{"compound": "Mn2O6TcTi", "space_group": "Pc", "method": "r2SCAN+U", "magnetic moment [μB/atom]": 0.0}
{"compound": "LaPtP", "space_group": "P-6m2", "method": "r²SCAN", "mean interband ε2 from 800 to 2500 nm": 11}
{"compound": "monoclinic O7P2Si", "method": "r2SCAN shifted to the HSE06 gap", "refractive index at long wavelengths": 1.60, "electronic permittivity": 2.57, "refractive index at 589 nm": 1.61, "birefringence at long wavelengths": 0.009, "birefringence at 589 nm": 0.009, "Abbe number": 97}
{"compound": "Cu2Fe2Ni2Pt", "space_group": "C2/m", "method": "r²SCAN", "volume [Å³/atom]": 12}
{"compound": "BaCu2GeS4", "space_group": "P3_121", "method": "revTPSS", "calculated band gap [eV]": 1.1, "experiment": "band gap = 2.49 eV (UV-vis diffuse reflectance)"}
{"compound": "interface of CdTe with Cd0.0625Mg0.9375Te on CdTe(001)", "method": "HSE06 with spin–orbit coupling", "electron barrier from the first layer into the second [eV]": 0.889, "hole barrier from the first layer into the second [eV]": 0.611, "calculated first layer's gap [eV]": 1.266, "calculated second layer's gap [eV]": 2.767}
{"compound": "TiN(001)/ZrO2(100) (polar orthorhombic hafnia structure)", "method": "r2SCAN+rVV10 with HSE06 band edges", "electron barrier [eV]": 1.30, "experiment": "TiN on ZrO2: Schottky barrier for electrons = 2 eV (film, in ZrO2/SrO/ZrO2 capacitor stack, approximate, internal photoemission)"}
{"compound": "dreyerite (BiO4V)", "method": "HSE", "calculated least direct gap [eV]": 3.68, "calculated band gap with spin-orbit coupling [eV]": 3.42}
{"compound": "CuNiRhTi", "space_group": "Pmmm", "method": "r²SCAN", "volume [Å³/atom]": 13}
{"compound": "Ca6CuZn5", "space_group": "Cmmm", "method": "r²SCAN", "field gradient Vzz (Cu) [×10²¹ V/m²]": -0.50, "field gradient's asymmetry (Cu)": 0.55, "quadrupole coupling size (Cu) [MHz]": 2.65, "highest NQR line (Cu) [MHz]": 1.39}
{"compound": "CaF6Si", "space_group": "R-3", "method": "HSE", "calculated band gap [eV]": 9.8}
{"compound": "Be2CoCu", "space_group": "P4/mmm", "system": "(001) facet", "method": "r²SCAN", "surface energy [J/m2]": 2.5}
{"compound": "PoSe2", "space_group": "C2/m", "method": "HSE06+D3", "calculated band gap [eV]": 0.9}
{"compound": "B4CCl6O", "space_group": "R3m", "method": "r2SCAN+D3(BJ)", "lowest optical phonon at the zone centre (negative if imaginary) [cm⁻¹]": 34.09}
{"compound": "amorphous P5Te52Se43", "method": "r2SCAN+rVV10", "remark": "a learned potential made the glass; this method failed its lab check; its conductivities tend to be low", "Allen-Feldman thermal conductivity at 300 K [W/(m K)]": 0.137, "thermal diffusivity at 300 K [mm²/s]": 0.115}
{"compound": "AlLaO6W", "space_group": "P312", "method": "LAK", "electron effective mass [m_e]": 1.28}
{"compound": "Cr4F11O", "space_group": "P1", "method": "r2SCAN+U", "elastic constant (C45) [GPa]": -1.5, "elastic constant (C46) [GPa]": 0.1, "elastic constant (C56) [GPa]": -4.7}
{"compound": "Al4LaSc", "space_group": "F-43m", "system": "superlattice, 1/1 stacking", "method": "DFT-LDA", "volume [Å³/atom]": 19}
{"compound": "Fe2GeMn4Si", "space_group": "P-4m2", "method": "r²SCAN", "magnetic moment [μB/atom]": 0.3}
{"compound": "Br2ClTi", "space_group": "P1", "method": "HSE06+D3(BJ)", "formation energy [eV/atom]": -1.7}
{"compound": "galena (PbS)", "space_group": "Fm-3m", "method": "HSEsol", "calculated least direct gap [eV]": 0.60, "calculated band gap with spin-orbit coupling [eV]": 0.10, "density [g/cm³]": 7.76, "energy above competing phases [meV/atom]": -306, "experiment": "smallest direct gap = 0.41 eV (rocksalt, 300 K, direct), band gap = 0.41 eV (powder, diffuse reflectance), density = 7.5 g/cm³ (cubic)"}
{"compound": "CaLaNi2P2", "space_group": "P-3m1", "method": "r²SCAN", "states at the Fermi level per eV per atom of its element (Ca 3d)": 0.14, "states at the Fermi level per eV per atom of its element (La 5d)": 0.35, "states at the Fermi level per eV per atom of its element (La 4f)": 0.044, "states at the Fermi level per eV per atom of its element (Ni 3d)": 0.41, "states at the Fermi level per eV per atom of its element (P 3p)": 0.23}
{"compound": "CsErSe3Zn", "space_group": "Cmcm", "method": "HSEsol", "remark": "4f levels left out", "calculated least direct gap [eV]": 3.06, "experiment": "optical gap = 2.56 eV (for the face normal to the 10.9 Å axis, at an unstated temperature, by optical absorption, on a single crystal)"}
{"compound": "O2Si", "space_group": "P3_221", "system": "B hopping between interstitial positions, α-quartz, q=+3", "method": "HSE", "migration barrier (along [0 0 1]) [eV]": 0.75}